1. ErSCl (Pmmn, orthorhombic): PBE density 4.28 g/cm³, energy above competing phases -11 meV/atom
2. ScOCl (Pmmn): r²SCAN+rVV10 density 2.90 g/cm³, energy above competing phases 18 meV/atom, cohesive energy 6.12 eV/atom
3. ZrTiIn2 (P4/mmm, tetragonal): r2SCAN density 7.45 g/cm³, cohesive energy 4.13 eV/atom, states at Fermi level 0.591 per eV per atom
4. CoNiSi (P-62m, hexagonal): PBE density 7.45 g/cm³, cohesive energy 5.23 eV/atom, states at Fermi level 0.75 per eV per atom
5. VReCl6 (Pmn21, orthorhombic): r²SCAN+U density 3.58 g/cm³, energy above competing phases 21 meV/atom
6. Mn2RuRh (Fm-3m, cubic): r2SCAN density 9.56 g/cm³, cohesive energy 4.80 eV/atom, states at Fermi level 0.60 per eV per atom
7. Ru3Ge5As2 (I-43m, cubic): r2SCAN density 8.35 g/cm³, energy above competing phases 77 meV/atom, cohesive energy 4.62 eV/atom, states at Fermi level 0.25 per eV per atom
8. zavaritskite (bismuth oxide fluoride) (P4/nmm, tetragonal): r²SCAN+rVV10 density 9.45 g/cm³, energy above competing phases -33 meV/atom, cohesive energy 4.11 eV/atom [experiment: density = 9.1 g/cm³ (E0_1 type)]
9. SiNH6F2 (P-3, trigonal): r²SCAN+D4 density 1.48 g/cm³, energy above competing phases 248 meV/atom
10. Ir2Al3Si (Cm, monoclinic): r2SCAN density 9.23 g/cm³, cohesive energy 5.70 eV/atom, states at Fermi level 0.18 per eV per atom
11. CaCd2As2 (P-3m1, trigonal): PBEsol density 5.857 g/cm³, mean distance to the nearest neighbour 2.761 Å, lattice constant a 4.378 Å, lattice constant c 7.085 Å, mean distance from the As site to its 7 nearest neighbours 2.855 Å [experiment: density = 5.74 g/cm³ (CaAl2Si2 type, X-ray density, X-ray diffraction), a = 4.391, c = 7.184 Å (diffraction)]
12. Cu4GeS4 (P21/c, monoclinic): r²SCAN+rVV10 density 4.91 g/cm³, energy above competing phases 62 meV/atom, cohesive energy 3.98 eV/atom [experiment: density = 4.789 g/cm³ (monoclinic, single crystal, from X-ray cell)]
13. SrOsO2N (Ima2, orthorhombic): r2SCAN density 8.84 g/cm³, cohesive energy 5.58 eV/atom, states at Fermi level 0.35 per eV per atom
14. perovskite KVF3 (Pm-3m): PBEsol (remark: not the ground state) density 3.498 g/cm³, mean distance to the nearest neighbour 2.229 Å, lattice constant a 4.117 Å, mean distance from the V site to its 6 nearest neighbours 2.059 Å [experiment: a = 4.131 Å (cubic perovskite)]
15. RbAl2PS6 (I4cm, tetragonal): r2SCAN density 2.05 g/cm³, cohesive energy 3.95 eV/atom
16. Li2SeBr6 (P-31m): r²SCAN+rVV10 density 4.04 g/cm³, energy above competing phases -3 meV/atom, cohesive energy 2.50 eV/atom
17. SrCu2As2 (I4/mmm, tetragonal): r2SCAN density 6.39 g/cm³, energy above competing phases 11 meV/atom, cohesive energy 3.66 eV/atom, states at Fermi level 0.33 per eV per atom
18. perovskite gadolinium scandate: r2SCAN density 6.64 g/cm³, energy above competing phases -6 meV/atom, cohesive energy 7.11 eV/atom [experiment: density = 6.638 g/cm³ (perovskite, from unit-cell volume)]
19. GdRh3H4 (Pm-3n, cubic): r2SCAN density 9.96 g/cm³, cohesive energy 4.01 eV/atom, states at Fermi level 0.47 per eV per atom
20. LaBC5 (Amm2, orthorhombic): r2SCAN density 4.52 g/cm³, energy above competing phases 26 meV/atom, cohesive energy 7.12 eV/atom, states at Fermi level 0.11 per eV per atom
21. ThIr2BeSi (P4/nmm, tetragonal): r2SCAN density 13.20 g/cm³, cohesive energy 6.68 eV/atom, states at Fermi level 0.69 per eV per atom
22. LiRh (Pm-3m, cubic): r2SCAN density 7.58 g/cm³, energy above competing phases 244 meV/atom, cohesive energy 3.44 eV/atom, states at Fermi level 0.89 per eV per atom
23. Tl2W2O7 (Amm2): r²SCAN+rVV10 density 9.07 g/cm³, energy above competing phases 116 meV/atom, cohesive energy 5.67 eV/atom
24. Ta2MoB4 (Immm, orthorhombic): r2SCAN density 11.75 g/cm³, energy above competing phases 85 meV/atom, cohesive energy 7.26 eV/atom, states at Fermi level 0.32 per eV per atom